Q: What does r2SCAN+D3(BJ)-ATM give for intermetallic AgCu$_2$Sn [No. 187]?
A: The formation energy is 0.2 eV per atom.

Q: What does r2SCAN meta-GGA give for CaBeSi (calcium beryllium silicide) [No. 109]?
A: The formation energy is -0.3 eV per atom.

Measurements on HfOs (Pm-3m) find a formation enthalpy of -93.4 kJ/mol, or -0.484 eV/atom.
Task: estimate the GGA-PBEsol result for intermetallic HfOs [No. 221] (remark: doubtful).
Answer: formation energy -0.7 eV per atom

Task: estimate the BLYP result for MgPbSnSe3 [P3m1].
Answer: formation energy -0.8 eV per atom

Q: What does r2SCAN+U give for CoZnSi$_2$O$_6$ [No. 146]?
A: The formation energy is -2.4 eV per atom.

Q: What does r2SCAN+rVV10 give for MgIn$_2$SnP$_4$ (magnesium indium tin phosphide) [No. 82]?
A: The formation energy is -0.4 eV per atom.

As measured, Pt3Al (P4/mbm) has a formation enthalpy of -280 kJ/mol, or -0.7255 eV/atom (quoted from the de Boer 1988 and Pretorius 1991 compilations).
Task: estimate the r2SCAN meta-GGA result for Pt3Al [P4/mbm].
Answer: formation energy -0.7 eV per atom

Q: What does r2SCAN meta-GGA give for U$_2$BeC$_2$ (uranium beryllium carbide) [No. 139]?
A: The formation energy is -0.3 eV per atom.

Q: What does r2SCAN+rVV10 give for TlLuTe$_2$ (thallium lutetium telluride) [No. 166]?
A: The formation energy is -1.2 eV per atom.

Q: What does r2SCAN+rVV10 give for CsCu$_3$O$_2$ (cesium copper oxide) [No. 164]?
A: The formation energy is -0.8 eV per atom.

Task: estimate the r2SCAN+rVV10 result for TlTcO4 [I41/a].
Answer: formation energy -1.5 eV per atom

Q: What does r2SCAN meta-GGA give for NaIrP (sodium iridium phosphide) [No. 198]?
A: The formation energy is -0.5 eV per atom.

Task: estimate the PET-OMat-S (machine-learned potential) result for Ni$_2$AsBi [No. 187].
Answer: formation energy -0.1 eV per atom

Task: estimate the r2SCAN meta-GGA result for CaCdIn2 [P4/mmm].
Answer: formation energy -0.4 eV per atom

Task: estimate the r2SCAN+U result for MnFeO$_3$ (manganese iron oxide) [No. 148].
Answer: formation energy -1.8 eV per atom

Q: What does GGA-PBEsol give for MoTc$_4$N$_3$ (molybdenum technetium nitride) [No. 187]?
A: The formation energy is -0.3 eV per atom.

Q: What does r2SCAN meta-GGA give for Cs$_2$CdPdF$_6$ (cesium cadmium palladium fluoride) [No. 139]?
A: The formation energy is -2.4 eV per atom.

Task: estimate the r2SCAN+rVV10 result for monoclinic KBiP2S6 [P2_1].
Answer: formation energy -0.6 eV per atom

Task: estimate the r2SCAN meta-GGA result for intermetallic Sc$_3$Mg$_5$Cu$_5$Sn$_8$ [No. 160].
Answer: formation energy -0.2 eV per atom

Q: What does r2SCAN meta-GGA give for KLi$_2$NbO$_4$ (potassium lithium niobium oxide) [No. 40]?
A: The formation energy is -2.5 eV per atom.

Task: estimate the r2SCAN meta-GGA result for NbNaTeS [No. 164].
Answer: formation energy -1.0 eV per atom

Q: What does MACE-MPA-0 (machine-learned potential) give for ZrHfCSi [No. 123]?
A: The formation energy is -0.3 eV per atom.

Q: What does r2SCAN meta-GGA give for intermetallic Cu$_2$ZnAl$_3$ [No. 63]?
A: The formation energy is -0.1 eV per atom.

Measurements on Cu2FeSnS4 (I-42m) find a formation enthalpy of -417.3 kJ/mol (298.15 K, calorimetry of reaction from binary sulfides).
Task: estimate the r2SCAN meta-GGA result for wurtzite-stannite copper iron tin sulfide.
Answer: formation energy -0.5 eV per atom

As measured, GeS2 (phase not stated) has a formation enthalpy of -125.4 kJ/mol (298 K).
Task: estimate the r2SCAN meta-GGA result for GeS$_2$ (germanium(IV) sulfide) [No. 55].
Answer: formation energy -0.4 eV per atom

Task: estimate the r2SCAN+rVV10 result for Lu2Ni2In [Cmmm].
Answer: formation energy -0.6 eV per atom

Q: What does r2SCAN meta-GGA give for Fe$_2$CoN (iron cobalt nitride) [No. 20]?
A: The formation energy is 0.0 eV per atom.

As measured, SrO2 (I4/mmm) has a formation enthalpy of -153.6 kcal/mol (298 K).
Task: estimate the r2SCAN meta-GGA result for SrO$_2$ (strontium peroxide) [No. 139].
Answer: formation energy -2.1 eV per atom

Task: estimate the r2SCAN+U result for Na2CrMoO4 [P2/m].
Answer: formation energy -2.1 eV per atom

Task: estimate the r2SCAN+U+rVV10 result for CsCrBr$_3$ (cesium chromium tribromide) [No. 15].
Answer: formation energy -1.5 eV per atom

Task: estimate the r2SCAN+D4 result for AgNO3·H2O [C2].
Answer: formation energy -0.6 eV per atom

Q: What does r2SCAN meta-GGA give for BeCN$_2$ [No. 26]?
A: The formation energy is -0.6 eV per atom.